Compound; Space group; Case; measured; Theory; Average volume per atom [Å³ per atom]
monoclinic NiVSi2; P21/m, no. 11; -; -; r²SCAN; 13.1
rhombohedral perovskite AlPrO3; -; -; volume = 10.78 Å³/atom (diffraction); PBE; 11.0
tetragonal AlYLa2N; P4/mmm, no. 123; -; -; r²SCAN; 25.0
orthorhombic Zn2NiSr3Sb4; Pma2, no. 28; -; -; r²SCAN; 27.3
orthorhombic Al4RhTi; Cmmm, no. 65; -; -; HSE06; 18.3
trigonal Al2In4AsSb5; P3m1, no. 156; +1% (0001) biaxial strain; -; r2SCAN+D3(BJ); 32.0
monoclinic Zn9Ir26Nb9; C2/m, no. 12; -; -; r²SCAN; 14.7
monoclinic Ba5O9; C2/m, no. 12; -; -; HSE06; 17.5
orthorhombic HgTiNa; Pmm2, no. 25; -; -; r²SCAN; 23.3
tetragonal GaIn3N4; I-42m, no. 121; +2% (001) biaxial strain; -; GFN1-xTB (tight binding); 16.3
orthorhombic V3ZnO7; Pnma, no. 62; -; -; r2SCAN+U; 12.2
YMn2PN; Cmcm; -; -; r²SCAN; 13.9
cubic Laves phase Co2Ti; -; -; volume = 12.55 Å³/atom (diffraction); r²SCAN; 11.9
TiSiO4; I-4m2; -; -; PBEsol; 10.1
orthorhombic AuCuAg12; Cmmm, no. 65; [100] axis strained uniaxially by -1%; -; PBEsol; 16.3
orthorhombic Zn2Ca2SrBaTe6; Amm2, no. 38; -; -; HSE06; 33.0
monoclinic Pt2Ni2V; C2/m, no. 12; -; -; r²SCAN; 12.9
orthorhombic NiBeMg5O8; Immm, no. 71; -; -; r²SCAN; 9.1
monoclinic Na5SiAs3; P21/c, no. 14; -; volume = 23.03 Å³/atom (diffraction); HSE06; 22.9
tetragonal RuLaCa2Ba; P4/mmm, no. 123; -; -; r²SCAN; 37.3
rhombohedral Sc8P3OS4; R-3m, no. 166; -; -; r²SCAN; 17.3
cristobalite-like BPO4; -; -; volume = 10.38 Å³/atom (diffraction); optB88-vdW; 10.5
trigonal Mg4Hg2SeTe5; P3m1, no. 156; -; -; PBEsol; 32.5
tetragonal ZrFe2Si2; I4/mmm, no. 139; -; -; PET-OMat-S (machine-learned potential); 13.8
orthorhombic CuLa3; Pnma, no. 62; -; -; PET-OMat-S (machine-learned potential); 31.2
tetragonal Au2VTa2; I4/mmm, no. 139; -; -; r²SCAN; 16.7
cubic BiSc3N; Pm-3m, no. 221; -; -; r²SCAN; 18.1
C7H8O2S2; P21/c; -; -; r2SCAN+rVV10; 9.8
monoclinic Ni2PtCuCo2Si6; Pm, no. 6; (1+1) SL; -; r²SCAN; 13.2
trigonal AgTlTeBr6; P312, no. 149; -; -; r2SCAN+rVV10; 34.4
tetragonal Sn4MgSeTe4; I4mm, no. 107; -; -; HSE06; 30.2
SrGaB2O6; R-3; +1% biaxial strain in the (0001) plane; -; PET-OMat-S (machine-learned potential); 11.8